DFT results

When Ba3GeO [R-3, no. 148] is calculated with DFT-r2SCAN (remark: the magnetic order is undecided), the net spin moment is 0.0 Bohr magnetons per atom.
We ran DFT-PBEsol on BeAl2Te4 [I-4, no. 82] and found that its ε_∞ (isotropic average) is 8.427, its long-wavelength index of refraction (isotropic average) is 2.903 and its birefringence (n_e − n_o) is -0.012.
When Sr3Rh2O9 [R-3c, no. 167] is calculated with DFT-r2SCAN, the electron DOS mass m_de is 17 mₑ, the conduction band effective density of states N_c at 300 K is 1.7e+21 cm^-3, the ΔE to next CB (same spin) is 0.00 eV, the effective mass of holes is 4.9 mₑ, the hole density-of-states effective mass is 13 mₑ and the effective density of states at the valence band edge at 300 K is 1.2e+21 cm^-3.
When BeCd2S3 [Cmc21] is calculated with DFT-PBEsol, the lowest optical phonon frequency at Γ (imaginary shown as negative) is 53.01 1/cm, the ε_∞ (isotropic average) is 6.038 and the long-wavelength index of refraction (isotropic average) is 2.457.
When TiPtSi [F-43m, no. 216] (+2% biaxial strain parallel to (110)) is calculated with DD-RSH-CAM, the calculated bandgap energy is 1.3 eV.
When Cs3Rb2NaAs2 [P3m1, no. 156] is calculated with r2SCAN+rVV10, the VB1–VB2 splitting is 0.02 eV.
We ran DFT-r2SCAN on Co3Cd on amorphous ZrO2 (remark: a learned potential made the glass; this method failed a lab check: effective work function on HfO₂) and found that its effective gate work function φ_m,eff is 4.026 eV.
We ran r2SCAN with HSE06 band edges on a gallium substitutional on germanium in Ca2Ge [Fm-3m, no. 225] (under the most favorable growth conditions for the defect) and found that its formation energy (E_F = E_g/2) is 0.57 eV.
When the (132) Mg2CdS3 surface [Fdd2, no. 43] (Mg2CdS3 termination above Mg2CdS3, from the bulk band edges) is calculated with DFT-HSE06, the E_vac − E_CBM is 3.5 eV.
When Cs2LiTiCl6 [Immm, no. 71] is calculated with r2SCAN+U+rVV10, the principal EFG component V_zz at the Cs site is -0.89 ×10²¹ V/m², the Cs quadrupolar asymmetry parameter η_Q is 0.46, the absolute value of the nuclear quadrupole coupling constant of cesium is 0.074 MHz, the highest Cs NQR frequency is 0.015 MHz, the principal EFG component V_zz at the Li site is -0.019 ×10²¹ V/m² and the Li quadrupolar asymmetry parameter η_Q is 0.16.
When ilmenite-type TiSnO3 [R-3] is calculated with DD-r2SCANH with spin-orbit coupling, the DD-r2SCANH minimum direct gap minus fundamental gap is 0.43 eV.
When Th2Ni17 [P63/mmc, no. 194] is calculated with DFT-r2SCAN, the mean atomic volume is 13 Å³ per atom. In experiments on it, the volume is 13.00 Å³/atom (diffraction).
When Mn2Rh2S5 [Cmcm, no. 63] is calculated with r2SCAN+rVV10, the maximum magnetic moment on an individual atom is 4.22 Bohr magnetons, the net magnetization is 0.00 T and the energy by which FM order is favored over the best competing order is -59 meV per magnetic atom.
We ran Meep, on r2SCAN+rVV10 on shandite-type Rh3Sn2S2 and found that its 248 nm extinction ratio as a wire-grid polarizer is 28.8 dB and its pass-axis transmittance of the wire grid at 248 nm is 46 %.
We ran r2SCAN+D3(BJ) on Sc3InO6 [R-3, no. 148] and found that its hole effective mass m_h* harmonically averaged over directions is 2.454 mₑ.
When ZrVAs [I4/mmm, no. 139] is calculated with DFT-r2SCAN (remark: The state that began with all its spins parallel has lost its moments, and lies 34 meV per spin above this order in r2SCAN, which is far less than parallel spins do in the model. So its spins don't follow the model, and none of these values can be relied on), the Néel temperature T_N is 691 K, the mean-field critical temperature is 1120 K, the energy width of the spin-wave spectrum is 633 meV and the highest magnon speed is 160 km/s.
When HgGaSe2 [R-3m, no. 166] is calculated with PET-OMAD-S (machine-learned potential), the modulus of rigidity (Hill average) is 23.06 GPa, the aggregate Young's modulus Y (VRH) is 61.97 GPa, the elastic modulus C11 is 99.68 GPa, the elastic modulus C12 is 49.25 GPa, the elastic modulus C13 is 49.79 GPa and the elastic modulus C33 is 98.62 GPa.
We ran HISS on ScGaN2 [Cm, no. 8] and found that its lowest optical phonon frequency at Γ (imaginary shown as negative) is 145.4 1/cm.
We ran the study of doping limits (r2SCAN, against HSE06's band edges) on LaSeF [P63/mmc, no. 194] and found that its n-type doping limit below the conduction band minimum is -1.06 eV and its p-type doping limit relative to the valence band maximum is 0.88 eV.
When holes in LaTa3O9 [C2/m] is calculated with HSE06 with spin–orbit coupling, the max. power factor/τ (T = 300 K) is 17 ×10¹⁰ W/(m K² s), the max. power factor/τ (T = 600 K) is 24 ×10¹⁰ W/(m K² s) and the max. power factor/τ (T = 900 K) is 31 ×10¹⁰ W/(m K² s).
When YMoAlC [C2/m, no. 12] is calculated with DFT-r2SCAN, the mean atomic volume is 16 Å³ per atom.
When the (001) SrV2O6 surface [C2/c, no. 15] (film thickness 11.2 Å) is calculated with DFT-HSE06, the calculated minimum direct energy gap is 4.296 eV.
We ran DFT-HSE06 on a hafnium substitutional on lanthanum in non-crystalline O-La (40 at.% La, balance O) (site average) (remark: this method failed its lab check; a learned potential made the glass; only 1 of 5 sites gave a value) and found that its effective on-site correlation energy U at charge 0 is 0.13 eV.
When chalcopyrite CuGaSe2 (+1.6% (110) biaxial strain, out-of-plane dimension fixed) is calculated with DFT-HSE06, the calculated minimum direct energy gap is 1.301 eV, the median energy of optical transitions is 5.714 eV, the elastic strain energy is 5.370 meV atom⁻¹ and the average in-plane stress (tensile positive) is 2.392 GPa. When unstrained CuGaSe2 (I-42d) is measured, the band gap is 1.6 eV.
When a samarium substitutional on gallium in Ga3O3(PO4) [R3m, no. 160] (under the most favorable growth conditions for the defect) is calculated with r2SCAN with HSE06 band edges (remark: further charges may be stable), the E_f(q = +2, E_F = E_VBM) is 0.33 eV, the E_f(q = +1, E_F = E_VBM) is 1.32 eV and the E_f(q = 0, E_F = E_VBM) is 2.80 eV.
When Sn-119 Moessbauer spectrometry of Rb2MgSnF6 [Fm-3m, no. 225] is calculated with DFT-r2SCAN, the isomeric shift of Sn referred to CaSnO3 or SnO2 is 4.56 mm/s and the Sn quadrupole splitting is 0.00 mm/s.
We ran DFT-HSE06 on 54R-ZnS [R3m, no. 160] and found that its calculated minimum direct energy gap is 3.38 eV and its calculated fundamental gap including spin–orbit effects is 3.36 eV. Measurements on ZnS (sphalerite, F-43m) find a band gap of 3.7 eV (0 K). Measurements on ZnS (zincblende, F-43m) find a band gap of 3.7 eV (300 K).
We ran DFT-PBEsol on Pd3FeZn2 [P4/mmm, no. 123] (constrained to the Pd3FeCu2 lattice) and found that its lowest optical phonon frequency at Γ (imaginary shown as negative) is 108.1 1/cm.
When an aluminum substitutional on germanium in Ge5Si11 [P1, no. 1] (crystallographic site 1a located at 0.49, 0.43, 0.69) is calculated with DFT-HSE06, the ε(0/-) − E_v is 0.03 eV and the E_c − ε(0/-) is 1.05 eV.
When HgUO2(TeO3)2 [C2/m] is calculated with r2SCAN+rVV10, the E_f is -1.7 eV per atom.
When V2Ti3Si4 [P21/c] is calculated with PET-OMAD-S (machine-learned potential), the E_f is -0.6 eV per atom.
When SrNi2Fe(PO4)3 [Imma, no. 74] is calculated with r2SCAN+U and PBEsol+U, the highest longitudinal-optic (LO) polar mode frequency is 1173 1/cm.